Simulation summary

hybrid DFT (HSE06) run on BaAl2O4 (space group C2), -2.4% uniaxial strain along [001] finished: calculated direct band gap = 6.065 eV [experiment: BaAl2O4 (P63): optical gap = 6.5 eV (roughly, at 10 K, by ultraviolet excitation spectroscopy, on a powder)]